Simulation summary

In the lab, InCuSeS (alloy, I-42d) shows a band gap of 1.2 eV. Calculations on InCuSeS (I2<sub>1</sub>2<sub>1</sub>2<sub>1</sub>) (start: HSE06) with G0W0 from HSE06 yield a minimum direct energy gap E<sub>g</sub> from HSE06-based G₀W₀ of 0.95 eV and a difference between the lowest direct and fundamental band gaps (E<sub>dir</sub> − E<sub>g</sub>) from G₀W₀ on top of HSE06 of 0.00 eV.